Computed values

rhombohedral Gd3YO6 [R-3]
functional: r²SCAN
shear modulus G: 59 GPa
elastic modulus (E): 155 GPa

orthorhombic Gd2CuO4 [Cmce]
functional: r²SCAN
shear modulus G: 45.8 GPa
elastic modulus (E): 123 GPa
Poisson's ratio σ: 0.35
calculated density: 8.14 g/cm^3
modulus of hydrostatic compression: 129 GPa
universal anisotropy: 7.3

AgReF6 [R-3]
functional: r²SCAN
shear modulus G: 5.2 GPa
elastic modulus (E): 13.9 GPa
Poisson's ratio σ: 0.35
calculated density: 5.49 g/cm^3
modulus of hydrostatic compression: 14.9 GPa
universal anisotropy: 7.8

tetragonal YbFe2Ge2 [I4/mmm]
functional: r²SCAN
shear modulus G: 45.1 GPa
elastic modulus (E): 116 GPa
Poisson's ratio σ: 0.29
calculated density: 8.62 g/cm^3
modulus of hydrostatic compression: 90.7 GPa
universal anisotropy: 0.78
experiment: bulk modulus 161 GPa (powder, 295 K, synchrotron XRD in a diamond anvil cell to 53 GPa)

triclinic C6H12CaO12S2 [P-1]
functional: r2SCAN+rVV10
shear modulus G: 8.6 GPa
elastic modulus (E): 22.9 GPa
Poisson's ratio σ: 0.34
calculated density: 1.86 g/cm^3
modulus of hydrostatic compression: 19.7 GPa
universal anisotropy: 8.0

monoclinic La3Al2Ge4 [C2/m]
functional: r²SCAN
shear modulus G: 29.0 GPa
elastic modulus (E): 76.2 GPa
Poisson's ratio σ: 0.31
calculated density: 5.90 g/cm^3
modulus of hydrostatic compression: 65.2 GPa
universal anisotropy: 2.1

monoclinic In15CrSe16S8 [Cm]
functional: r2SCAN+rVV10
shear modulus G: 8 GPa
elastic modulus (E): 21 GPa

BaNiAl [P213]
functional: r²SCAN
shear modulus G: 11.1 GPa
elastic modulus (E): 30.8 GPa
Poisson's ratio σ: 0.39
calculated density: 4.86 g/cm^3
modulus of hydrostatic compression: 46.0 GPa
universal anisotropy: 0.00

TiNb2MoC4 [P21/m]
functional: r²SCAN
shear modulus G: 210 GPa
elastic modulus (E): 512 GPa

trigonal GaIrSe3 [P-3m1]
functional: r2SCAN+rVV10
shear modulus G: 27 GPa
elastic modulus (E): 68 GPa

V2P [P-62m]
functional: r²SCAN
shear modulus G: 108 GPa
elastic modulus (E): 280 GPa

BaCu2F6 [P21/m]
functional: r²SCAN
shear modulus G: 20.6 GPa
elastic modulus (E): 54.4 GPa
Poisson's ratio σ: 0.32
calculated density: 4.75 g/cm^3
modulus of hydrostatic compression: 49.5 GPa
universal anisotropy: 0.64

tetragonal Ca2SnGe2 [P4/mbm]
functional: r²SCAN
shear modulus G: 28.3 GPa
elastic modulus (E): 71.2 GPa
Poisson's ratio σ: 0.26
calculated density: 4.66 g/cm^3
modulus of hydrostatic compression: 49.6 GPa
universal anisotropy: 0.64

rhombohedral MgScAlO4 [R3m]
functional: r²SCAN
shear modulus G: 81 GPa
elastic modulus (E): 211 GPa

orthorhombic Y3Ru3Zn [Cmcm]
functional: r²SCAN
shear modulus G: 30.0 GPa
elastic modulus (E): 82.0 GPa
Poisson's ratio σ: 0.37
calculated density: 7.30 g/cm^3
modulus of hydrostatic compression: 102 GPa
universal anisotropy: 0.55

monoclinic USb2O6 [C2/m]
functional: r2SCAN+U+rVV10
shear modulus G: 39 GPa
elastic modulus (E): 93 GPa

triclinic ScTi3S6 [P-1]
functional: r²SCAN
shear modulus G: 47.5 GPa
elastic modulus (E): 115 GPa
Poisson's ratio σ: 0.21
calculated density: 3.29 g/cm^3
modulus of hydrostatic compression: 65.1 GPa
universal anisotropy: 0.09

orthorhombic TeF6 [Pnma]
functional: r2SCAN+rVV10
shear modulus G: 9.3 GPa
elastic modulus (E): 22.7 GPa
Poisson's ratio σ: 0.23
calculated density: 4.17 g/cm^3
modulus of hydrostatic compression: 13.8 GPa
universal anisotropy: 0.24
experiment: TeF6 (phase not stated): density 4.006 g/cm³ (82 K, solidified gas)

monoclinic In15SnO24 [C2]
functional: r²SCAN
shear modulus G: 62.1 GPa
elastic modulus (E): 166 GPa
Poisson's ratio σ: 0.33
calculated density: 7.01 g/cm^3
modulus of hydrostatic compression: 167 GPa
universal anisotropy: 0.00

tetragonal V3Au2 [I4/mmm]
functional: r²SCAN
shear modulus G: 51.3 GPa
elastic modulus (E): 138 GPa
Poisson's ratio σ: 0.34
calculated density: 12 g/cm^3
modulus of hydrostatic compression: 146 GPa
universal anisotropy: 1.0

tetragonal LiSr2FeN2 [P42/mnm]
functional: r²SCAN
shear modulus G: 35 GPa
elastic modulus (E): 90 GPa

hexagonal SrSc5Al3 [P63/mcm]
functional: r²SCAN
shear modulus G: 43.2 GPa
elastic modulus (E): 104 GPa
Poisson's ratio σ: 0.21
calculated density: 3.14 g/cm^3
modulus of hydrostatic compression: 58.9 GPa
universal anisotropy: 0.05

tetragonal Ba4BiSbO [I4mm]
functional: r2SCAN+rVV10
shear modulus G: 20.5 GPa
elastic modulus (E): 51.5 GPa
Poisson's ratio σ: 0.26
calculated density: 5.80 g/cm^3
modulus of hydrostatic compression: 35.0 GPa
universal anisotropy: 0.15

orthorhombic ordered Mg0.8Zn0.2Se [Cmc21]
functional: r2SCAN+rVV10
shear modulus G: 18 GPa
elastic modulus (E): 50 GPa

tetragonal LaY2In2 [P4/mbm]
functional: r²SCAN
shear modulus G: 28.4 GPa
elastic modulus (E): 72.0 GPa
Poisson's ratio σ: 0.27
calculated density: 6.07 g/cm^3
modulus of hydrostatic compression: 52.0 GPa
universal anisotropy: 0.14

tetragonal Mg5Pd4Al4 [I4/m]
functional: r²SCAN
shear modulus G: 28.5 GPa
elastic modulus (E): 76.9 GPa
Poisson's ratio σ: 0.35
calculated density: 4.86 g/cm^3
modulus of hydrostatic compression: 86.3 GPa
universal anisotropy: 5.7

triclinic Na2Cu3Ge4O12 [P-1]
functional: r²SCAN
shear modulus G: 37.1 GPa
elastic modulus (E): 93.3 GPa
Poisson's ratio σ: 0.26
calculated density: 4.65 g/cm^3
modulus of hydrostatic compression: 51.8 GPa
universal anisotropy: 1.9

tetragonal ZrCoCuSi2 [I-4m2]
functional: r²SCAN
shear modulus G: 101 GPa
elastic modulus (E): 252 GPa
Poisson's ratio σ: 0.25
calculated density: 6.48 g/cm^3
modulus of hydrostatic compression: 169 GPa
universal anisotropy: 0.15

Hf2MoO5 [P-1]
functional: r²SCAN
shear modulus G: 49 GPa
elastic modulus (E): 133 GPa

tetragonal SrLa4Au5 [P4/mmm]
functional: r²SCAN
shear modulus G: 21.3 GPa
elastic modulus (E): 57.4 GPa
Poisson's ratio σ: 0.35
calculated density: 9.97 g/cm^3
modulus of hydrostatic compression: 63.5 GPa
universal anisotropy: 0.04

D019 WCo3 [P63/mmc]
functional: r²SCAN
shear modulus G: 133 GPa
elastic modulus (E): 340 GPa
Poisson's ratio σ: 0.28
calculated density: 13 g/cm^3
modulus of hydrostatic compression: 254 GPa
universal anisotropy: 0.18

hexagonal EuRh3B2 [P6/mmm]
functional: r²SCAN
shear modulus G: 108 GPa
elastic modulus (E): 275 GPa
Poisson's ratio σ: 0.28
calculated density: 10 g/cm^3
modulus of hydrostatic compression: 207 GPa
universal anisotropy: 0.03